Computed values

Q: What does r²SCAN give for the (001) facet of Eu2Os3B5 (europium osmium boride) (C2) (top layer a half layer of Eu, then B)?
A: The work function Φ is 3.22 eV.

Q: What does r²SCAN give for Ca8Sn2Ge (calcium tin germanide) (C2/m) (remark: metallic, and in good metals electrons carry most of the heat)?
A: The Pugh ratio (K/G) is 1.78, the compressional wave velocity is 4.06 km s⁻¹, the shear wave velocity is 2.30 km s⁻¹, the average speed of sound is 2.56 km s⁻¹, the characteristic Debye temperature Θ is 239 K and the minimum lattice thermal conductivity κ_min is 0.47 W/(m K).

Q: What does HSE give for CsCdAsSe3 (P2_1/c)?
A: The theoretical electronic band gap is 2.83 eV.

Q: What does r²SCAN give for La6Ni3Pd3P16S (P-43n)?
A: The shear modulus μ is 59 GPa and the Young's modulus of elasticity is 150 GPa.

Q: What does r²SCAN give for DyWC2 (dysprosium tungsten carbide) (Pnma)?
A: The shortest W–C bond length is 2.02 Å and the shortest Dy–C bond length is 2.45 Å.

Task: estimate the r²SCAN result for Ti6PdGe (titanium palladium germanide) (Pm-3).
Answer: mean Ti spin magnetic moment including the spin polarization it induces 0.09 μB

Q: What does r²SCAN+rVV10 give for tetragonal Bi2O2Te(103)/cubic InP(110)?
A: The W_sep is 0.68 J/m^2 and the shortest nearest-neighbor distance across the interface is 2.22 Å.

In experiments on PbHfO3 (perovskite, Pbam), the band gap is 3.4 eV (optical measurement).
Task: estimate the an optimally tuned hybrid with spin-orbit coupling result for cubic PbHfO3 (Pm-3m).
Answer: theoretical electronic band gap 3.32 eV

Task: estimate the r²SCAN result for CuSnSbO6 (P4_2nm).
Answer: energy above the hull (EAH) 28 meV atom⁻¹, atomisation energy per atom 4.33 eV atom⁻¹, crystallographic density D_x 6.61 g/cm³ and ΔH_f (incl. SOC) -1.354 eV atom⁻¹

Q: What does r²SCAN give for CaRh6Si4 (calcium rhodium silicide) (P-6m2)?
A: The Bader partial charge averaged over Ca sites is 1.40 e, the Bader partial charge averaged over Rh sites is -0.71 e and the Bader partial charge averaged over Si sites is 0.71 e.

Q: What does r²SCAN+rVV10 shifted to the HSE06 gap give for K2TeSe4 (C2/m)?
A: The theoretical offset of the absorption onset above the band gap is 0.18 eV, the photon energy hν at the 10 per micron onset of direct absorption is 1.98 eV, the α_dir(589 nm) is 12 per μm and the ideal PCE at 0.5 μm absorber thickness (direct transitions only) is 25.6 %.

Q: What does r²SCAN+U give for NiB4O7 (Cmcm)?
A: The shear modulus μ is 148 GPa, the Young's modulus of elasticity is 368 GPa, the Poisson ratio is 0.24, the crystallographic density D_x is 3.97 g/cm³, the K is 232 GPa and the universal elastic anisotropy (A_U) is 0.17.

Q: What does r²SCAN give for intermetallic Co4Cu (I4/m)?
A: The interband ε_2 at 3 eV is 14 and the interband ε_2 at 5 eV is 4.9.

Task: estimate the r²SCAN+U result for Pb2CrF6 (lead chromium fluoride) (P-1).
Answer: effective mass of holes in a direction inclined at 21° to [10−1] 30 m₀

Task: estimate the r²SCAN result for intermetallic Co5Pt (P-62m).
Answer: Co 3d contribution to N(E_F) in states per eV per Co atom 0.79 and Pt 5d contribution to N(E_F) in states per eV per Pt atom 0.33

Task: estimate the r²SCAN+rVV10 shifted to the HSE06 gap result for Ti2PS10 (P21212).
Answer: static refractive index n(0) 2.46, ion-clamped dielectric constant 6.03, RI at 589 nm 2.72, long-wavelength birefringence 0.195, birefringence at a wavelength of 589 nm 0.339 and photon energy hν at the 1 per micron onset of direct absorption 1.92 eV

Task: estimate the r²SCAN with spin–orbit coupling result for ScFeB2 (Pnma).
Answer: orbital moment μ_L of Sc for spins parallel to the c axis -0.004 μB and orbital moment per Fe atom (M ∥ a) 0.028 μB

Task: estimate the r²SCAN+U result for BaNiInO4 (barium nickel indium oxide) (P3) (remark: the magnetic order is undecided).
Answer: magnetization M 0.14 μB/atom

Task: estimate the PET-MAD-S 1.6 (machine-learned potential) result for intermetallic Ba2LaAu (P4/mmm) (remark: without LO-TO splitting).
Answer: ω_max(Γ) 87 cm-1

Q: What does r²SCAN give for BaMg(CO3)2 (R-3c)?
A: The Fröhlich polaron constant α of conduction electrons is 5.50, the hole Fröhlich coupling constant is 9.49 and the average ħω_LO is 41 meV.

Q: What does r²SCAN with spin–orbit coupling give for orthorhombic CuS (remark: The undoped crystal's own electrons and holes change the coefficient by 10 μV/K or more up to 10²¹ per cm³ at 300 K, up to 10²¹ at 600 K and up to 10²¹ at 900 K, and the second set's often at heavier doping and lower temperature too. Those values hang on the overlap, and on giving electrons and holes the same relaxation time. r2SCAN can close a real gap. HSE06 gives these bands no gap)?
A: The undoped conductivity σ along lattice vector a divided by scattering time τ at 300 K is 340 ×10¹⁸ per Ω m s, the undoped conductivity σ along lattice vector a divided by scattering time τ at 600 K is 340 ×10¹⁸ per Ω m s, the undoped conductivity σ along lattice vector a divided by scattering time τ at 900 K is 330 ×10¹⁸ per Ω m s, the undoped conductivity σ along lattice vector b divided by scattering time τ at 300 K is 330 ×10¹⁸ per Ω m s, the undoped conductivity σ along lattice vector b divided by scattering time τ at 600 K is 330 ×10¹⁸ per Ω m s and the undoped conductivity σ along lattice vector b divided by scattering time τ at 900 K is 330 ×10¹⁸ per Ω m s.

Q: What does r²SCAN shifted to the HSE06 gap give for FrCuF3 (francium copper fluoride) (I4/mcm)?
A: The photon energy hν at the 1 per micron onset of direct absorption is 5.09 eV, the theoretical offset of the absorption onset above the band gap is 0.13 eV, the photon energy hν at the 10 per micron onset of direct absorption is 5.22 eV, the α_dir(589 nm) is 0.00 per μm and the ideal PCE at 0.5 μm absorber thickness (direct transitions only) is 0.0 %.

Task: estimate the HSE result for FeSi2 (Fm-3m).
Answer: min. optical phonon freq. at Γ (imag. as negative) 275.7 cm-1

Q: What does r²SCAN give for CaAg8Zn4 (I4/mmm)?
A: The bulk modulus B is 91 GPa.

Task: estimate the r²SCAN result for intermetallic Sr2PtZn6 (P-3m1).
Answer: σ_abs/V for a small spherical nanoparticle in water at λ = 400–700 nm 21 μm²/μm³ and σ_abs/V for a small spherical nanoparticle in water at λ = 700–1350 nm 4.0 μm²/μm³

Task: estimate the r²SCAN result for PdClF2 (P1).
Answer: energy above the hull (EAH) 47 meV atom⁻¹, atomisation energy per atom 2.93 eV atom⁻¹ and crystallographic density D_x 4.79 g/cm³

Q: What does r²SCAN+rVV10 give for La2Co2S5 (lanthanum cobalt sulfide) (P-4m2)?
A: The E_form is -1.56 eV atom⁻¹.

Q: What does r²SCAN with spin–orbit coupling give for electrons in the conduction band of InCl3 (indium chloride) (C2/m)?
A: The maximum S²σ/τ at 300 K for abs(S) ≥ 100 μV/K is 2.9 ×10¹⁰ W/(m K² s) and the maximum S²σ/τ at 600 K for abs(S) ≥ 100 μV/K is 12 ×10¹⁰ W/(m K² s).

Task: estimate the r²SCAN result for RbNiVS3 (P21/m).
Answer: Ni 3d contribution to N(E_F) in states per eV per Ni atom 1.20, V 3d contribution to N(E_F) in states per eV per V atom 1.04 and S 3p contribution to N(E_F) in states per eV per S atom 0.36

Q: What does r²SCAN give for CuAuO2 (copper gold oxide) (C2/m)?
A: The 450 nm reflectance is 34 %, the 550 nm reflectance is 39 %, the 633 nm reflectance is 41 % and the 650 nm reflectance is 41 %.

Task: estimate the r²SCAN+rVV10 result for Ba3BiSb (barium bismuth antimonide) (P2_1/c).
Answer: elastic constant C44 17.7 GPa, elastic constant C55 6.4 GPa, elastic constant C66 13.9 GPa, elastic constant C15 -0.6 GPa, elastic constant C25 -0.6 GPa and elastic constant C35 -7.9 GPa

Task: estimate the r²SCAN+rVV10 with HSE06 band edges result for I-42d AgInTe2(110) on P-4m2 InGaSb2(100) [zincblende (110)] (remark: not checked against measurements).
Answer: valence band offset of AgInTe2 with respect to InGaSb2 -0.55 eV and conduction band offset of AgInTe2 with respect to InGaSb2 0.14 eV